{"compound": "Cd₂Be₂S₃Se", "space_group": "R3m", "method": "r²SCAN", "lowest optical phonon at the zone centre (negative if imaginary) [cm⁻¹]": 31.95, "mean electronic relative permittivity": 5.454, "long-wavelength refractive index (mean over directions)": 2.335}
{"compound": "Ag₃In₂Ge", "space_group": "P6/mmm", "method": "LDA", "lowest optical phonon at the zone centre (negative if imaginary) [cm⁻¹]": -40.77}
{"compound": "Ti₃Fe₂Zn", "space_group": "P4/mmm", "system": "under an applied pressure of 2.5 GPa", "method": "r²SCAN", "lowest optical phonon at the zone centre (negative if imaginary) [cm⁻¹]": 106.0}
{"compound": "Cd₅SSeTe₃", "space_group": "R3m", "method": "MACE-MPA-0 (machine-learned potential)", "lowest optical phonon at the zone centre (negative if imaginary) [cm⁻¹]": 20.63}
{"compound": "AlPTe₃Se", "space_group": "P1", "method": "SevenNet-l3i5 (machine-learned potential)", "lowest optical phonon at the zone centre (negative if imaginary) [cm⁻¹]": 31.63}
{"compound": "rubidium niobate", "space_group": "P4mm", "method": "r²SCAN", "lowest optical phonon at the zone centre (negative if imaginary) [cm⁻¹]": 113.7, "mean electronic relative permittivity": 3.890, "long-wavelength refractive index (mean over directions)": 1.972, "birefringence (extraordinary less ordinary index)": -0.305}
{"compound": "CuTaO₃", "space_group": "R-3c", "method": "N12", "lowest optical phonon at the zone centre (negative if imaginary) [cm⁻¹]": 32.98}
{"compound": "InGa₆P₅As₂", "space_group": "R3m", "system": "-1.5% uniaxial deformation along [11-20]", "method": "PET-OMat-S (machine-learned potential)", "lowest optical phonon at the zone centre (negative if imaginary) [cm⁻¹]": 32.55}
{"compound": "VNb₃C₂P₂", "space_group": "P3m1", "method": "r²SCAN", "lowest optical phonon at the zone centre (negative if imaginary) [cm⁻¹]": 129.7}
{"compound": "BeSe2", "space_group": "Pa-3", "method": "r2SCAN+D3(BJ)-ATM", "lowest optical phonon at the zone centre (negative if imaginary) [cm⁻¹]": 122.1, "birefringence (extraordinary less ordinary index)": 0.000}
{"compound": "Ir₄CuAl₃", "space_group": "P4/mmm", "method": "MACE-MPA-0 (machine-learned potential)", "lowest optical phonon at the zone centre (negative if imaginary) [cm⁻¹]": 72.43}
{"compound": "C₆H₅N₃OS", "space_group": "P2₁", "system": "under an applied pressure of 2 GPa", "method": "PET-MAD-S 1.6+D3(BJ) (machine-learned potential)", "lowest optical phonon at the zone centre (negative if imaginary) [cm⁻¹]": 39.41}
{"compound": "Ba2RuInO6", "space_group": "Fm-3m", "method": "PBEsol", "remark": "not the ground state", "lowest optical phonon at the zone centre (negative if imaginary) [cm⁻¹]": -44.42}
{"compound": "CaZn₃In", "space_group": "I4mm", "method": "SevenNet-l3i5 (machine-learned potential)", "lowest optical phonon at the zone centre (negative if imaginary) [cm⁻¹]": 30.03}
{"compound": "CoNi₃Cu₂Sn₂", "space_group": "Fmmm", "system": "under an applied pressure of 6 GPa", "method": "HSE06", "lowest optical phonon at the zone centre (negative if imaginary) [cm⁻¹]": 72.19}
{"compound": "carbon dioxide", "space_group": "P4₂/mnm", "system": "under an applied pressure of 1 GPa", "method": "r2SCAN+rVV10", "lowest optical phonon at the zone centre (negative if imaginary) [cm⁻¹]": 123.0}
{"compound": "TiMo₄AlC₂", "space_group": "P-6m2", "method": "MACE-MPA-0 (machine-learned potential)", "lowest optical phonon at the zone centre (negative if imaginary) [cm⁻¹]": 28.09}
{"compound": "NaRhSSe", "space_group": "R3m", "method": "PET-OMAD-S (machine-learned potential)", "lowest optical phonon at the zone centre (negative if imaginary) [cm⁻¹]": 121.3}
{"compound": "Ga₂AlNSb₂", "space_group": "I-4m2", "method": "LDA", "lowest optical phonon at the zone centre (negative if imaginary) [cm⁻¹]": -236.5}
{"compound": "Cs₂LiAlCl₆", "space_group": "Fm-3m", "system": "+0.75% equibiaxial strain in (111)", "method": "r²SCAN", "lowest optical phonon at the zone centre (negative if imaginary) [cm⁻¹]": 51.25}
{"compound": "MoTa₃", "space_group": "Immm", "system": "under an applied pressure of 8 GPa", "method": "r²SCAN", "lowest optical phonon at the zone centre (negative if imaginary) [cm⁻¹]": 136.4}
{"compound": "Si₅CGe₄", "space_group": "I-4m2", "system": "under an applied pressure of 12 GPa", "method": "MACE-MPA-0 (machine-learned potential)", "lowest optical phonon at the zone centre (negative if imaginary) [cm⁻¹]": 69.55}
{"compound": "Sr₂Cr₃As₂O₂", "space_group": "I-4m2", "system": "-2% equibiaxial strain in (001)", "method": "r²SCAN", "lowest optical phonon at the zone centre (negative if imaginary) [cm⁻¹]": 47.86}
{"compound": "Sr2Pt3Sb4", "space_group": "P-4m2", "method": "PET-OMat-S (machine-learned potential)", "lowest optical phonon at the zone centre (negative if imaginary) [cm⁻¹]": -55.11}
{"compound": "Ge3Si5", "space_group": "R3m", "system": "-1.6% uniaxial strain along [0001]", "method": "HSE12s", "lowest optical phonon at the zone centre (negative if imaginary) [cm⁻¹]": 65.33}
{"compound": "ZrNi₆Al", "space_group": "P4/mmm", "system": "+1.5% equibiaxial strain in (110)", "method": "MACE-MPA-0 (machine-learned potential)", "lowest optical phonon at the zone centre (negative if imaginary) [cm⁻¹]": 121.8}
{"compound": "Nb₃Sb₂", "space_group": "R-3m", "method": "MACE-MPA-0 (machine-learned potential)", "lowest optical phonon at the zone centre (negative if imaginary) [cm⁻¹]": 47.36}
{"compound": "C54 titanium digermanide", "system": "-1% equibiaxial strain in (001)", "method": "LDA", "lowest optical phonon at the zone centre (negative if imaginary) [cm⁻¹]": 97.89}
{"compound": "alpha-Bi2SeO5", "space_group": "Aem2", "system": "-1.6% biaxial strain in the (100) plane", "method": "r2SCAN+D3(BJ)", "lowest optical phonon at the zone centre (negative if imaginary) [cm⁻¹]": 25.09}
{"compound": "In₅AlN₄As₂", "space_group": "P3m1", "method": "PBEsol", "lowest optical phonon at the zone centre (negative if imaginary) [cm⁻¹]": 25.26}
{"compound": "2H delafossite copper aluminum oxide", "observed": "CuAlO2 (R-3m): electronic permittivity = 3.6 (single crystal, along c, refractive index from interference fringes)", "method": "r²SCAN", "lowest optical phonon at the zone centre (negative if imaginary) [cm⁻¹]": 77.20, "mean electronic relative permittivity": 5.251, "long-wavelength refractive index (mean over directions)": 2.292, "birefringence (extraordinary less ordinary index)": -0.359}
{"compound": "In₂Al₃P₅", "space_group": "I-4m2", "system": "under an applied pressure of 2 GPa", "method": "HSE06", "lowest optical phonon at the zone centre (negative if imaginary) [cm⁻¹]": 60.77}